DFT results

BaHo2S4 in Pnma, orthorhombic
functional: r²SCAN+rVV10
Bader partial charge averaged over Ba sites: 1.48 e
Bader partial charge averaged over Ho sites: 1.98 e
Bader partial charge averaged over S sites: -1.36 e

tetragonal BiOCl, carbon on the oxygen site (CO), in the growth that favours it most
functional: r²SCAN+rVV10 with HSE06 band edges
remark: further charges may be stable
formation energy at the VBM for charge state +4: -3.23 eV
formation energy at the VBM for charge state +3: -1.78 eV
formation energy at the VBM for charge state +1: 2.84 eV
formation energy at the VBM for charge state 0: 5.09 eV
formation energy at the VBM for charge state -1: 6.86 eV

Mo2ZnO4 in Fd-3m, cubic, -1.5% uniaxial strain along [110]
functional: WC
computed Eg: 0.00 eV

Y3Co2Ga in P4/mmm, tetragonal, -0.75% biaxial strain in the (001) plane
functional: DFT-PBEsol
remark: doubtful
magnetization M: 0.16 μB/atom

V6MoW3 in Amm2
functional: PET-MAD-S 1.6 (machine-learned potential)
volume per atom: 14.4 Å^3/atom

Tb4Sb3 in I-43d, cubic
functional: r²SCAN+rVV10
DOS at EF: 0.92 per eV per atom

C3H3BrN2 in P21/c, monoclinic
functional: r²SCAN+rVV10
volume per atom: 12.2 Å^3/atom
experimental value: volume = 12.94 Å³/atom (200 K, diffraction)

Mn2Ga2Sn in C2/m, monoclinic
functional: DFT (r2SCAN)
occupation n_5s per Sn atom: 1.4
occupied Sn 5s band center relative to the Fermi level: -8.13 eV
occupation n_5p per Sn atom: 2.8
occupied Sn 5p band center relative to the Fermi level: -3.68 eV

Ir0.746Al0.254 in Fm-3m, cubic, random substitutional alloy
functional: DFT (r2SCAN)
average Ir–Ir nearest-neighbor distance: 2.72 Å
average Ir–Al nearest-neighbor distance: 2.68 Å
average Al–Al nearest-neighbor distance: 2.82 Å

V3WN4 in P-6m2, hexagonal
functional: DFT (r2SCAN)
computed Eg: 0.00 eV

GeSi2O2 in P21, monoclinic
functional: DFT (r2SCAN)
magnetization M: 0.00 μB/atom

Mg3In3As3Se2S in Pmm2, orthorhombic
functional: hybrid DFT (HSE06)
volume per atom: 26.9 Å^3/atom

La0.5Bi0.5AlO3/LaAl0.75Sc0.25O3 interface, pseudomorphic on BiAl0.25Ga0.75O3(001)
functional: a dielectric-dependent hybrid with spin–orbit coupling
ΔEv (La0.5Bi0.5AlO3 relative to LaAl0.75Sc0.25O3): 0.343 eV
computed energy gap of La0.5Bi0.5AlO3: 4.344 eV
computed energy gap of LaAl0.75Sc0.25O3: 5.886 eV

AgAlTe2 in I-42d, temperature: 600, bands: hse06, carriers: holes, doping: 19
functional: r²SCAN's bands fitted to HSE06's (with spin-orbit coupling)
band gap used in the calculation (HSE06 with spin-orbit coupling): 2.13 eV

Rb3InP2 in P-1, triclinic
functional: r²SCAN+rVV10
average volume of rubidium atoms by Bader partitioning: 31.0 Å³
average volume of indium atoms by Bader partitioning: 25.0 Å³
average volume of phosphorus atoms by Bader partitioning: 43.5 Å³

Sn4SeS5 in C2/m, monoclinic
functional: r²SCAN+rVV10
vibrational Helmholtz free energy at 50 K: 28 meV per atom
vibrational Helmholtz free energy at 100 K: 23 meV per atom
vibrational Helmholtz free energy at 200 K: 1 meV per atom
vibrational Helmholtz free energy at 298 K: -32 meV per atom
vibrational Helmholtz free energy at 600 K: -175 meV per atom
vibrational Helmholtz free energy at 1000 K: -425 meV per atom

CaAgAs in P4/nmm, tetragonal
functional: DFT (r2SCAN)
EFG tensor eigenvalue Vzz for Ca: 1.09 ×10²¹ V/m²
quadrupole asymmetry parameter for calcium: 0.00
unsigned quadrupole coupling constant (QCC) of Ca: 1.08 MHz
maximum calcium nuclear quadrupole resonance (NQR) frequency: 0.231 MHz
EFG tensor eigenvalue Vzz for Ag: -1.43 ×10²¹ V/m²
quadrupole asymmetry parameter for silver: 0.00

La4InSnGe4 in P4/m, tetragonal
functional: optPBE-vdW
formation energy per atom: -0.79 eV/atom

SrMn2V2O8 in I41cd, tetragonal
functional: r²SCAN+U
magnetization M: 0.00 μB/atom

Sc2AuZn in P4/mmm, tetragonal
functional: DFT (r2SCAN)
unsigned quadrupole coupling constant (QCC) of Zn: 7.48 MHz
maximum zinc nuclear quadrupole resonance (NQR) frequency: 2.24 MHz

Y6PdBi2 in P-62m
functional: r²SCAN+rVV10
occupation n_6p per Bi atom: 3.8
occupied Bi 6p band center relative to the Fermi level: -3.14 eV

AuNb(PO4)2 in C2/m, holes
functional: HSE06 with spin–orbit coupling
remark: The holes are so heavy that they may hop rather than move in bands, which the calculation assumes
Seebeck coefficient S at T = 900 K and doping concentration 1e+18 cm⁻³: 794 uV/K
Seebeck coefficient S at T = 900 K and doping concentration 1e+19 cm⁻³: 596 uV/K
Seebeck coefficient S at T = 900 K and doping concentration 1e+20 cm⁻³: 397 uV/K
Seebeck coefficient S at T = 900 K and doping concentration 1e+21 cm⁻³: 193 uV/K

Sr2NiZn in R3m, rhombohedral
functional: r²SCAN+rVV10
DOS at EF: 0.62 per eV per atom

FrMg4Bi2Sb in P4/mmm, tetragonal
functional: r²SCAN with spin–orbit coupling
spin-splitting energy ΔE (VB): 0.00 meV
valence-band linear Rashba/Dresselhaus spin-splitting coefficient: 0.00 eV Å
spin splitting of the conduction band: 0.00 meV
spin-splitting coefficient αCB: 0.00 eV Å